Calculations on YHfIr2 [P4/mmm] with r²SCAN yield a unit-cell parameter a of 3.217 Å, a lattice parameter c of 7.225 Å, a density of 14.47 g cm⁻³, an average nearest-neighbor distance ⟨d$_{NN}$⟩ of 2.845 Å and an average distance between Ir and its 13 nearest neighbours of 3.026 Å.

Calculations on tetragonal FeTe [P4/nmm] with GGA-PBEsol yield a unit-cell parameter a of 3.584 Å and a lattice parameter c of 6.374 Å. Experiment gives it a = 3.822, c = 6.281 Å (tetragonal, polycrystal, 300 K, XRD Rietveld refinement).

With optB88-vdW, we obtain for LuCo3B2 [P6/mmm] a unit-cell parameter a of 4.938 Å and a lattice parameter c of 3.017 Å. As measured, LuCo3B2 (P6/mmm) has a = 4.959, c = 3.035 Å (diffraction).

Calculations on Ga8Te3Se5 [P3m1] (+4.5% biaxial strain in the (0001) plane) with r2SCAN+D3(BJ) yield a unit-cell parameter a of 4.053 Å, a lattice parameter c of 31.92 Å, a density of 4.883 g cm⁻³, an average nearest-neighbor distance ⟨d$_{NN}$⟩ of 2.514 Å, a d$_{min}$(Te–first shell) of 2.658 Å and a distance from Te to its farthest first-shell neighbor of 2.661 Å.

Calculations on monoclinic Ag$_2$ZnSiSe$_2$Te$_2$ [C2] (uniaxial [100] strain of +1%) with r²SCAN yield a unit-cell parameter a of 14.07 Å, a b-axis lattice constant of 5.800 Å, a lattice parameter c of 5.779 Å, a density of 5.569 g cm⁻³, an average nearest-neighbor distance ⟨d$_{NN}$⟩ of 2.478 Å and a d$_{min}$(Ag–first shell) of 2.660 Å.

Calculations on Hf6N5 [C2/m] with r²SCAN yield a unit-cell parameter a of 5.550 Å, a b-axis lattice constant of 9.580 Å and a lattice parameter c of 5.541 Å.

With LAK, we obtain for monoclinic KCu$_3$S$_2$ [C2/m] a unit-cell parameter a of 14.801 Å, a b-axis lattice constant of 3.965 Å, a lattice parameter c of 8.391 Å and an interaxial angle β of 114.53 °. As measured, KCu3S2 (C2/m) has a = 14.773, b = 3.946, c = 8.182 Å (single crystal, X-ray diffraction, on the paper's own axes).

With r²SCAN, we obtain for the Pt$_{Ag}$ defect (next to 11 Ag and 1 As) in tetragonal Ag$_8$As [I4/mmm] (1 of 24 replaced) a unit-cell parameter a of 8.653 Å, a lattice parameter c of 4.180 Å, an average distance from the dopant site to its 12 nearest neighbors of 2.883 Å and a lattice volume change on a per-atom basis of -0.460 %.

Calculations on zinc-blende GaN [F-43m] with DFT-LDA yield a unit-cell parameter a of 4.455 Å. Experimentally, GaN (F-43m) has a = 4.52 Å (3C, 298 K).

Calculations on monoclinic K$_3$CdB$_5$O$_{10}$ [P2$_1$/c] with r2SCANh yield a unit-cell parameter a of 7.550 Å, a b-axis lattice constant of 18.803 Å, a lattice parameter c of 8.348 Å and an interaxial angle β of 120.74 °.

Calculations on MgSiO$_3$ post-perovskite with HSE yield a unit-cell parameter a of 2.679 Å, a b-axis lattice constant of 9.081 Å, a lattice parameter c of 6.642 Å, a density of 4.127 g cm⁻³, an average nearest-neighbor distance ⟨d$_{NN}$⟩ of 1.840 Å and a d$_{min}$(O–first shell) of 1.787 Å. As measured, MgSiO3 (phase not stated) has a density of 3.19 g/cm³ (monoclinic).

With r²SCAN, we obtain for the Zn$_{Cu}$ defect in cubic Ca$_3$Cu$_4$Ga$_4$ [I$\bar{4}$3m] (1 of 16 replaced) a unit-cell parameter a of 7.484 Å, an average distance from the dopant site to its 7 nearest neighbors of 2.568 Å and a lattice volume change on a per-atom basis of 0.488 %.